According to PBEsol, Mg5Zn2O7 (space group I4/mmm) has a bulk modulus K of 168 GPa.

According to r²SCAN, K2PtNpO6 (space group I4/mmm) has a reflectance at a wavelength of 450 nm of 21 %, a reflectance at a wavelength of 550 nm of 29 %, a reflectance at a wavelength of 633 nm of 25 % and a reflectance at a wavelength of 650 nm of 22 %.

At the r²SCAN+rVV10 level, the (11-20) ZrAgAl surface (space group P63/mmc) (6.8 Å film) shows a work function φ of 4.5 eV.

At the r²SCAN level, Sc3Rh (space group Immm) shows a resistivity–mean free path product along the worst axis of 16.3 ×10⁻¹⁶ Ω m².

At the r²SCAN level, LuBi3O6 (space group R-3) shows an ab-plane hole mass of 1.6 m0 and a hole effective mass along c of 4.5 m0.

According to r²SCAN+U, Mg5FeO6 (space group C2/m) has an E above hull of 10 meV/atom and a mass per unit volume of 4.00 g cm⁻³.

According to M05, Hg2AsI2 (space group P-1) (at 6 GPa) has a calculated Eg^dir of 2.831 eV.

According to revPBE+D3, Pb3BiV3O12 (space group Cc) has a calculated band gap of 2.6 eV.

At the r²SCAN level, ordered AgAlS0.5Te0.5Se (space group C2) (-0.5% biaxial strain in the (001) plane) shows a cell volume per atom of 25 Å^3/atom.

At the HSE06 level, PbHfF6 (space group Cmme) shows a calculated min. direct gap of 6.64 eV, a calculated electronic band gap Eg with SOC included of 6.09 eV and a calculated SOC-corrected minimum direct gap of 6.17 eV.

At the PBEsol level, ordered Hf0.5Zr0.5RhAs (space group R3m) (remark: doubtful) shows an average ε∞ of 17.07 and a mean long-wavelength refractive index of 4.131.

According to r²SCAN+rVV10, Mg(NH3)2Cl2 (space group Imma) has a me* of 0.42 m0.

At the HSE06 level, alpha-AgGaO2 (space group R-3m) shows a calculated band gap of 2.1 eV. Measurements on it find an optical gap of 2.4 eV (powder, optical onset).

According to r²SCAN, CaLaGaGe (space group Amm2) has an ε″ (interband, 3 eV) of 13 and an ε″ (interband, 5 eV) of 7.8.

At the mBEEF level, Ba3SiSe5 (space group I4/mcm) shows a heat of formation of -1.7 eV atom⁻¹.

According to vdW-DF-cx, ordered NaBeP0.5As0.5 (space group P-6m2) has a cell volume per atom of 18 Å^3/atom.

According to r²SCAN, InHfS2 (space group R-3m) has a DOS at EF with SOC of 0.39 per eV per atom.

According to PET-OMat-S (machine-learned potential), the (110) LaPd2GeSb surface (space group P4/nmm) (6.7 Å film) has a surface energy per unit area of 0.9 J m⁻².

According to PBEsol, Zr2Mn2Co2SnPb (space group P-4m2) (1 + 1 superlattice) (remark: not the ground state; doubtful: the cells may be in different spin or electronic states, so their differences needn't come from the stated change) has a magnetization M of 0.8 μB per atom.

According to HSE06, CsKPdGe2 (space group P-6m2) (+2% biaxial strain in the (10-10) plane, other dimensions held) has a lowest optical phonon frequency at Γ (imaginary shown as negative) of 18.34 1/cm.

According to r²SCAN, the (001) surface of SrNiSi3 (space group I4mm) (ending in half a plane of Sr over Si) has a work function φ of 2.4 eV.

At the r²SCAN+rVV10 level, Ba2ZnBiP (space group P21/m) shows a zinc electric field gradient (Vzz) of 11.5 ×10²¹ V/m², a (Vxx − Vyy)/Vzz at the Zn site of 0.69, an unsigned quadrupole coupling constant (QCC) of Zn of 33.8 MHz, a max. NQR freq. (Zn) of 9.41 MHz, a bismuth electric field gradient (Vzz) of 24.7 ×10²¹ V/m² and a (Vxx − Vyy)/Vzz at the Bi site of 0.97.

According to MACE-MPA-0 (machine-learned potential), MgAl2O4 spinel (space group Fd-3m) (-1.5% biaxial strain in the (110) plane) has a cell volume per atom of 10 Å^3/atom. In experiments on unstrained MgAl2O4 (Fd-3m), the volume is 9.42 Å³/atom (diffraction).

According to r²SCAN+rVV10, C13H12N4O (space group P-1) has a m*_DOS (electrons) of 4.6 m0, a Nc at room temperature of 2.5e+20 per cm³, a splitting between the lowest and second-lowest conduction bands of 0.05 eV, a hole effective mass mh* of 12 m0, a hole DOS mass mdh of 7.0 m0 and a Nv at room temperature of 4.7e+20 per cm³.

At the r²SCAN level, AgBC4N4 (space group P-43m) shows an average QTAIM atomic volume of Ag of 23.4 Å3, an average QTAIM atomic volume of B of 2.0 Å3, an average QTAIM atomic volume of C of 12.9 Å3 and an average QTAIM atomic volume of N of 23.8 Å3.

At the r²SCAN level, MoNiPd4 (space group P2/m) shows a real permittivity ε′ at 633 nm of -13 and an ε2 at 633 nm of 31.

At the r²SCAN level, Ti5Fe4Ir (space group P4/mmm) shows an ωp of 4.15 eV, an rms band velocity at the Fermi level of 4.12 ×10⁵ m/s, a ρλ of 13.1 ×10⁻¹⁶ Ω m², a minimum plasma energy ħω_p of 3.98 eV, a maximum plasma frequency of 4.23 eV and a resistivity–mean free path product along the best axis of 12.1 ×10⁻¹⁶ Ω m².

At the r²SCAN+rVV10 level, ordered Hg0.25Cd0.75Se (space group P-43m) (at 300 K) shows a frequency at 50% cumulative lattice thermal conductivity for 100 nm grains of 44 1/cm and a frequency at 90% cumulative lattice thermal conductivity for 100 nm grains of 103 1/cm.

According to r²SCAN + SOC, Ra2CrNbO6 (space group Fm-3m) has an orbital moment per Cr atom (M ∥ c) of -0.028 μB and an orbital moment per Cr atom (M ∥ a) of -0.028 μB.

At the HSE06 level, NaFe(SeO3)2 (space group Pnma) shows a calculated min. direct gap of 3.40 eV.

According to r²SCAN + SOC, Pd2Se3 (space group Pmmn) has a spin-orbit-induced spin splitting in the valence band of 0.00 meV, a valence-band spin-splitting coefficient α of 0.00 eV Å, a CB spin splitting of 0.00 meV and a conduction band spin splitting parameter αc of 0.00 eV Å.

At the r²SCAN+U level, EuIn2 (space group P63/mmc) shows a mean combined spin moment of each Eu atom and the polarization it induces of 7.03 μB.